What is the first electron affinity of fluorine (F)? It is 328 kJ/mol. The first electron affinity of dysprosium (Dy) is 1.5 kJ/mol. The first electron affinity of antimony (Sb) is 101 kJ/mol. The first electron affinity of the molybdenum (Mo) atom is 72 kJ/mol. The first electron affinity of iridium (Ir) is 151 kJ/mol. The first electron affinity of neon (Ne) is not positive, as its atom forms no stable anion.